First-principles data

Ba2YInTe5 [Cmc21], on the r2SCAN+rVV10 structure by G₀W₀@PBE → theoretical band gap 1.6 eV; vs observed: band gap 1.36 eV (powder, diffuse reflectance)
Li2Ba4Cd3P6 [Cmcm], (043) surface by r2SCAN (remark: perhaps lowered by a distortion) → surface energy 0.7 J/m2
Ag2 Cs1 P2 Se6 [P-1] by r²SCAN+rVV10 → theoretical band gap 0.0 eV
As1 B1 Mn1 O1 [Pmc2<sub>1</sub>] by r2SCAN (remark: has imaginary modes; without LO-TO splitting) → highest zone-center phonon frequency 1146 cm-1
C<sub>15</sub>H<sub>8</sub>O<sub>4</sub> [P-1] by r²SCAN+rVV10 shifted to the HSE06 gap → theoretical onset above band gap 0.19 eV, onset of direct absorption at 10 per μm 3.17 eV, direct absorption at 589 nm 0.00 per μm, efficiency of an ideal solar cell 0.5 μm thick by direct absorption 11.1 %
scandium orthoaluminate perovskite [Pnma] by PBEsol, at 300 K with vibrations, on the crystal relaxed again in that → volume 9 Å³/atom; vs observed: volume 9.30 Å³/atom (283 K, diffraction)
bismuth tellurium chloride [P6<sub>3</sub>mc] by r²SCAN+rVV10 (remark: without LO-TO splitting) → highest zone-center phonon frequency 196 cm-1
FeGaAl [Pmmm] by r²SCAN+SOC → magnetic anisotropy constant 0.013 MJ/m³, magnetic anisotropy energy 0.0038 meV per magnetic atom
a-Te<sub>0.46</sub>As<sub>0.33</sub>Si<sub>0.16</sub>Ge<sub>0.05</sub> by HSE06 (remark: a learned potential made the glass) → theoretical gap without tail states 1.514 eV
Zr-Fe-Zn compound Zr<sub>5</sub>FeZn<sub>4</sub> [P4/mmm] by LDA → bulk modulus 134 GPa
Ti-Pd compound TiPd [P4/mmm] by r2SCAN → largest spin moment within a sphere 0.65 μB
silicon monoselenide [Pnma] by HSE06 → theoretical least direct gap 0.74 eV, theoretical band gap with spin-orbit coupling 0.40 eV
InGa2Al3P6 [Pmm2] by PBEsol → lowest optical phonon at the zone centre (negative if imaginary) 66.44 cm⁻¹
hexagonal gallium mononitride, Cu substitutional on Ga (Cu<sub>Ga</sub>) by r²SCAN with HSE06 band edges → emission width at 300 K (electron capture at charge 0) 0.40 eV
Cd1 In1 P1 Se1 [R3m], Cr substitutional on In (Cr<sub>In</sub>) by HSE06 → transition level above valence band (+1/0) 0.17 eV, transition level below conduction band (+1/0) 1.19 eV, transition level above valence band (0/-1) 1.04 eV, transition level below conduction band (0/-1) 0.32 eV
Y4Cu2Ga5 [P2/m] by r2SCAN → colour CIELAB (L*) 78, colour CIELAB (a*) 1, colour CIELAB (b*) 2, colour CIELAB (C*) 3
KAg<sub>2</sub>BiF<sub>8</sub> (potassium silver bismuth fluoride) [P-1] by HSE06 → sizes of the largest moments within atomic spheres (Ag) 0.59 μB, sizes of the largest moments within atomic spheres (F) 0.16 μB
ordered Sn<sub>0.25</sub>Si<sub>0.75</sub> [R3m] by PET-OMAD-S (machine-learned potential) (remark: without LO-TO splitting) → highest zone-center phonon frequency 468 cm-1
Li1 Mn3 O12 P3 [C2/c] by r²SCAN+U → electrons per atom (filled shells, Mn 3d) 5.0, band centre from the valence band top (filled shells, Mn 3d) -3.41 eV, electrons per atom (filled shells, P 3p) 1.0, band centre from the valence band top (filled shells, P 3p) -6.28 eV, electrons per atom (filled shells, O 2p) 5.1, band centre from the valence band top (filled shells, O 2p) -4.06 eV
calcium triphosphide [P-1] by HSE06+SOC → undoped conductivity over relaxation time (best conducting, 300 K) 0.0027 ×10¹⁸ per Ω m s, undoped conductivity over relaxation time (best conducting, 600 K) 0.16 ×10¹⁸ per Ω m s, undoped conductivity over relaxation time (best conducting, 900 K) 0.82 ×10¹⁸ per Ω m s, undoped conductivity over relaxation time (second, 300 K) 0.0017 ×10¹⁸ per Ω m s, undoped conductivity over relaxation time (second, 600 K) 0.12 ×10¹⁸ per Ω m s, undoped conductivity over relaxation time (second, 900 K) 0.65 ×10¹⁸ per Ω m s
Ga1 P3 Se4 Y8 [R-3m] by r2SCAN → wavelength (dip in reflectance) 560 nm, reflectance (dip in reflectance) 22 %
P2<sub>1</sub>/c Pb<sub>2</sub>O<sub>3</sub>(10-1)/F-43m CdS(110) junction by r²SCAN+rVV10 → work of separation 0.90 J/m², shortest distance across 1.64 Å, interface dipole -0.01 eV
CaSnF<sub>6</sub> (calcium tin fluoride) [R-3] by r2SCAN → energy above hull 0.0 meV/atom, cohesive energy 4.65 eV/atom, density 3.31 g/cm³, formation energy with spin-orbit coupling -3.317 eV/atom
BiIr2O6 [P-31m] by HSE06 → theoretical least direct gap 0.80 eV